Task: estimate the r2SCAN+rVV10 result for the (110) monoclinic InTeS surface in P21/c (outermost layer Te, subsurface 2 S).
Answer: isotropic part of the surface stress tensor (positive for tension) 0.8 N/m

Q: What does r2SCAN+rVV10 give for Ba3SeF3 in R-3?
A: The C15 is 3.8 GPa.

Task: estimate the r2SCAN+rVV10 result for monoclinic Bi2Mg in C2/m.
Answer: formation energy from the elements -0.05 eV atom⁻¹

Task: estimate the r2SCAN+rVV10 result for Y4Sb3 in I-43d.
Answer: vibrational free energy at 50 K 22 meV atom⁻¹, vibrational free energy at 100 K 16 meV atom⁻¹, vibrational free energy at 200 K -9 meV atom⁻¹, vibrational free energy at 298 K -46 meV atom⁻¹, vibrational free energy at 600 K -202 meV atom⁻¹ and vibrational free energy at 1000 K -470 meV atom⁻¹

Q: What does r2SCAN+rVV10 with HSE06 band edges give for a S-on-Cd antisite in cubic Cd3MgS4 in P-43m?
A: The charge-state transition level (2-/-) referenced to the VBM is 2.23 eV and the charge-state transition level (2-/-) under the CBM is 0.47 eV.

Task: estimate the r²SCAN result for huntite-type erbium aluminum borate.
Answer: max. EO coefficient r_ij 1.36 pm/V, max. electro-optic FOM (n³r) 7.60 pm/V and highest n³r normalized by the relative permittivity in the field direction 0.79 pm/V

Task: estimate the r2SCAN+U result for trigonal V4Ti2O9 in P-3c1.
Answer: shear modulus 96 GPa and elastic modulus 250 GPa

Task: estimate the r²SCAN result for tetragonal Pd6VY in P4/mmm.
Answer: resistivity × MFP, worst axis 39.1 ×10⁻¹⁶ Ω m²

Task: estimate the LDA result for hexagonal ZrPo in P63/mmc (+1.5% uniaxial deformation along [1-100]).
Answer: average volume per atom 25.1 Å³ per atom
In experiments on unstrained ZrPo (P63/mmc), the volume is 24.30 Å³/atom (diffraction).

Task: estimate the HSE06+BSE result for Mg2Hf2GeO8 in C2.
Answer: binding energy of the lowest zero-momentum exciton 0.817 eV, E_opt (first bright exciton) 4.748 eV and refractive index at 589 nm including excitonic effects 1.992

Q: What does r²SCAN give for the (10-11) rhombohedral Ru7Ti6Sc surface in R-3?
A: The specific surface energy is 2.89 J/m².

Task: estimate the HSE06 with spin–orbit coupling result for n-type conduction in tetragonal YBiP2O8 in I-4m2.
Answer: Seebeck coefficient (1e+18 cm⁻³ doping, 600 K) -720 μV/K, Seebeck coefficient (1e+19 cm⁻³ doping, 600 K) -522 μV/K, Seebeck coefficient (1e+20 cm⁻³ doping, 600 K) -327 μV/K and Seebeck coefficient (1e+21 cm⁻³ doping, 600 K) -152 μV/K

Task: estimate the vdW-DF result for orthorhombic Pt6VTa in Cmmm (+1.6% (001) biaxial strain).
Answer: average DOS within approximately ±0.2 eV of the Fermi level 0.627 states/eV per atom, electron spin polarization in an energy window around E_F 27.17 % and highest spin magnetic moment among all atomic sites 1.212 μ_B

Q: What does r²SCAN give for triclinic MnCuTe3 in P-1?
A: The density of states at the Fermi energy including spin-orbit interaction is 0.54 per eV per atom.

Q: What does r²SCAN give for tetragonal PdNiYGe2 in I-4m2?
A: The principal EFG component V_zz at the Pd site is 1.76 ×10²¹ V/m², the asymmetry parameter η of the Pd EFG tensor is 0.00, the magnitude of C_Q(Pd) is 28.0 MHz, the highest pure quadrupole resonance frequency of palladium is 8.41 MHz, the principal EFG component V_zz at the Ge site is 5.84 ×10²¹ V/m² and the asymmetry parameter η of the Ge EFG tensor is 0.11.

Q: What does r2SCAN with spin–orbit coupling give for orthorhombic CaSrBa2Sb2O in Immm (remark: The undoped crystal's own electrons and holes change the coefficient by 10 μV/K or more up to 10¹⁹ per cm³ at 900 K, and the second set's often at heavier doping and lower temperature too. Those values hang on the gap, and on giving electrons and holes the same relaxation time. r2SCAN usually makes a gap too narrow. HSE06 gives these bands a gap of 0.76 eV)?
A: The undoped c-axis Seebeck coefficient at 300 K is -520 μV/K, the undoped c-axis Seebeck coefficient at 600 K is -411 μV/K and the undoped c-axis Seebeck coefficient at 900 K is -333 μV/K.

Task: estimate the r2SCAN+rVV10 result for orthorhombic C12H8N4O in Fdd2.
Answer: bulk elastic modulus 12 GPa

Task: estimate the GGA-PBEsol result for AlBNAs in R3m.
Answer: elastic stiffness constant C33 349.0 GPa, elastic stiffness constant C44 70.75 GPa, Poisson's ratio (Hill) 0.225, aggregate compressional wave velocity V_P 8.272 km s⁻¹, shear sound speed (polycrystalline) 4.931 km s⁻¹ and θ_D from elastic constants 702.1 K

Task: estimate the r²SCAN result for monoclinic NaFrSO4 in P21/m.
Answer: shortest S–O bond length 1.48 Å, shortest Na–O bond length 2.29 Å and shortest Fr–O bond length 3.17 Å

Q: What does r2SCAN+rVV10 give for rhombohedral Mg2CdBr6·12H2O in R-3?
A: The electron effective mass in the ab plane is 0.55 m0 and the electron mass parallel to the c-axis is 0.51 m0.

Q: What does r2SCAN+U+rVV10 give for monoclinic MnAgCl4 in C2/c?
A: The net spin moment is 0.00 Bohr magnetons per atom.

Task: estimate the r²SCAN result for orthorhombic CrVNb in Imma (remark: the magnetic order is undecided).
Answer: magnetization 0.00 T, unsigned degree of spin polarisation at E_F 0.00 % and energy of the lowest non-ferromagnetic order relative to the ferromagnetic state 0.0 meV per magnetic atom

Q: What does the study of doping limits (r2SCAN+rVV10, against HSE06's band edges) give for PdSiO3 in Pmma?
A: The VBM-referenced Fermi energy at the hole-doping limit is -0.73 eV.

Task: estimate the r2SCAN+rVV10 result for cubic CdF2 (110) with a hexagonal Ta2GaC (0001) overlayer.
Answer: minimum interfacial distance 1.99 Å and dipole potential step across the interface 1.31 eV

Task: estimate the r²SCAN result for tetragonal SnZn2PtBa in I4mm.
Answer: calculated E_g 0.00 eV

Q: What does r²SCAN give for CoIrPd in Pmmn?
A: The resistivity × MFP, worst axis is 11.8 ×10⁻¹⁶ Ω m² and the transport spin polarization is 10 %.

Q: What does r²SCAN give for tetragonal CdP2 (cadmium diphosphide) in I4122?
A: The convex hull distance ΔE_hull is 20 meV atom⁻¹, the E_coh per atom is 2.80 eV atom⁻¹ and the D_calc is 4.30 g/cm3.
In the lab, CdP2 (tetragonal) shows a density of 4.19 g/cm³.

Q: What does r2SCAN+U give for monoclinic Cu2Bi3Sb3O14 in C2/m?
A: The magnitude of the Cu spin magnetic moment with spin-orbit coupling is 0.73 μ_B.

Q: What does r²SCAN give for Cu2GaAlTe2S2 in C2?
A: The BTE-calculated LTC along the a axis at 300 K using r2SCAN is 5.02 W/(m K), the b-axis lattice thermal conductivity at 300 K from the Boltzmann transport equation with r2SCAN is 4.97 W/(m K), the lattice thermal conductivity κ_L in the c direction at 300 K from the phonon BTE with the r2SCAN functional is 5.33 W/(m K), the Λ_50 at 300 K (phonon BTE, r2SCAN) is 122.2 nm, the κ_L (avg., isotopically pure, 300 K, r2SCAN-BTE) is 5.12 W/(m K) and the relative weight of four-phonon processes in the scattering of heat-conducting phonons at 300 K (r2SCAN Boltzmann transport) is 14.3 %.

Task: estimate the r2SCAN with HSE06 band edges result for an O vacancy defect in monoclinic Ba2GeO4 (barium orthogermanate) in P21/c (Wyckoff position 4e (0.15, 0.18, 0.14), at the chemical potential limit most favorable to the defect) (remark: further charges may be stable).
Answer: defect formation energy with E_F halfway between the VBM and CBM 0.40 eV

Q: What does r²SCAN give for ZnCrTeO6 in P-31c?
A: The electron effective mass m* is 11.00 m0.

Q: What does r²SCAN give for V2Mn2Fe2GeSi4 in Ibam?
A: The formation energy from the elements is -0.33 eV atom⁻¹.